DFT results

According to r2SCAN+U, Sr$_{2}$NiIrO$_{6}$ in P1 has a zz component of the Ni electric-field-gradient tensor in its principal axis system of -0.55 ×10²¹ V/m², a Ni-site field-gradient asymmetry parameter of 0.41, a Ni NQCC (absolute value) of 2.17 MHz and a highest Ni NQR frequency of 1.12 MHz. According to r2SCAN+rVV10, C$_{4}$H$_{9}$Br$_{2}$NO$_{2}$ in P2$_{1}$2$_{1}$2$_{1}$ has a zz component of the N electric-field-gradient tensor in its principal axis system of 2.69 ×10²¹ V/m², a N-site field-gradient asymmetry parameter of 0.22, a N NQCC (absolute value) of 1.33 MHz and a highest N NQR frequency of 1.07 MHz. At the RPBE level, NaB$_{15}$ in Imma shows an E$_{form}$ of -0.05 eV per atom. At the r2SCAN+U and HSE06 level, Sr$_{4}$CoSbO$_{8}$ in Cmmm (remark: has imaginary modes) shows an ε$_{s}$ of 19.6. According to DFT-r2SCAN, TaVGeC in P-6m2 has a shear modulus G of 105 GPa, a Young's modulus of elasticity of 269 GPa, a Poisson's ratio ν of 0.28, a crystal density of 10.1 g/cc, a bulk modulus (K) of 206 GPa and a universal anisotropy index A^U of 0.88. At the DFT-PBEsol level, MgCuSn in F-43m shows a total EPC strength λ of 0.258 and a mean free path of electrons at 300 K of 20.17 nm. At the DD-r2SCANH level, calcium carbide in P-1 shows a calculated band gap of 1.40 eV. At the r2SCAN with HSE06 band edges level, O on F's site in SrMgZnF6 in P-31c (in the growth that favours it most) shows a defect formation enthalpy with the Fermi energy at midgap of 2.05 eV. According to DFT-r2SCAN, Hf$_{5}$Ge$_{3}$N in P6$_{3}$/mcm has a bulk modulus of 165 GPa. At the DFT-r2SCAN level, CaRhZnGe2 in I-4m2 shows a mean imaginary part of the interband dielectric function from 800 to 2500 nm of 27. At the DFT-r2SCAN level, Mn2CoInC in P4/mmm shows a bare intraband plasma frequency ħω_p of 3.67 eV, a minimum Drude plasma frequency over polarization directions of 3.40 eV, an energy of the lowest plasmon mode of 15.05 eV, an α$_{s}$ (opaque sample) of 49 %, a VLT (10 nm film) of 38 % and a hyperbolic window width of 0.00 eV. According to DFT-PBEsol, AlB2-type HfB2 in P6/mmm (+1% uniaxial strain along [1-100]) has a volume of 9.8 Å^3/atom. In experiments on unstrained HfB2 (P6/mmm), the volume is 9.90 Å³/atom (diffraction). According to DFT-r2SCAN, HoPtGe$_{2}$ in Immm has a bulk modulus of 126 GPa. According to HSE12, the (100) surface of Cs2NbSeCl5 in I4mm (3.6 Å film) has a calculated minimum vertical band gap of 3.318 eV. At the DFT-r2SCAN level, TmMn$_{12}$ in I-4m2 shows a bulk modulus of 68 GPa. At the MS0 level, La$_{2}$AsTe in P6$_{3}$/mmc shows an E$_{form}$ of -1.72 eV per atom. At the r2SCAN+rVV10 with HSE06 band edges level, F$_\text{Te}$ in Cu$_{2}$InGaTe$_{2}$Se$_{2}$ in C2 shows an E(+/-) - E$_{VBM}$ of 0.37 eV and an E$_{CBM}$ - E(+/-) of 0.60 eV. According to BLYP, IrRh3Al12 in Imm2 has an electronic density of states near the Fermi level (within about 0.4 eV) of 0.210 states/eV per atom. According to r2SCAN+rVV10 shifted to the HSE06 gap, (ClF)(Cl$_{2}$)$_{2}$ in Cm has a threshold energy for direct absorption of 1 per micrometer of 4.09 eV, a calculated excess of the optical onset over the energy gap of 0.20 eV, a threshold energy for direct absorption of 10 per micrometer of 4.14 eV, an α at 589 nm (direct transitions only) of 0.00 per μm and an ideal PCE at 0.5 μm absorber thickness (direct transitions only) of 0.0 %. According to r2SCAN with HSE06 band edges, v$_\text{Ge}$ in Ca$_{2}$GeSiN$_{4}$ in I-4 (in equilibrium with the phases into which the crystal would decompose) (remark: further charges may be stable) has an E$_{f}$(q = +4, E$_{F}$ = E$_{VBM}$) of 0.87 eV, an E$_{f}$(q = +3, E$_{F}$ = E$_{VBM}$) of 2.13 eV, an E$_{f}$(q = +2, E$_{F}$ = E$_{VBM}$) of 2.67 eV, an E$_{f}$(q = +1, E$_{F}$ = E$_{VBM}$) of 4.87 eV, an E$_{f}$(q = 0, E$_{F}$ = E$_{VBM}$) of 7.20 eV and an E$_{f}$(q = -1, E$_{F}$ = E$_{VBM}$) of 8.73 eV. According to r2SCAN + SOC, CdCrF$_{6}$ in R-3 has a magnetic polarization J (spin only) of 0.22 T. According to r2SCAN with HSE06 band edges, Zr$_\text{Y}$ in KBaYSi$_{2}$O$_{7}$ in P2$_{1}$/c has a number of unpaired spins in charge state +1 of 0.00 and a number of unpaired spins in charge state 0 of 1. At the DFT-HSE06 level, Cs2NaSb in P63/mmc shows a calculated min. direct gap of 1.06 eV, a calculated E$_{g}$ (with SOC) of 0.88 eV and a calculated direct gap E$_{g}$,dir with spin-orbit coupling included of 0.88 eV. At the r2SCAN + SOC level, Bi4As2S3 in P-3m1 (remark: The undoped crystal's own electrons and holes change the coefficient by 10 μV/K or more up to 10¹⁹ per cm³ at 300 K, up to 10²⁰ at 600 K and up to 10²⁰ at 900 K, and the second set's often at heavier doping and lower temperature too. Those values hang on the gap, and on giving electrons and holes the same relaxation time. r2SCAN usually makes a gap too narrow. HSE06 gives these bands a gap of 0.10 eV) shows a ratio of electrical conductivity to relaxation time at 300 K without doping of 1.0 ×10¹⁸ per Ω m s, a ratio of electrical conductivity to relaxation time at 600 K without doping of 3.4 ×10¹⁸ per Ω m s and a ratio of electrical conductivity to relaxation time at 900 K without doping of 6.2 ×10¹⁸ per Ω m s.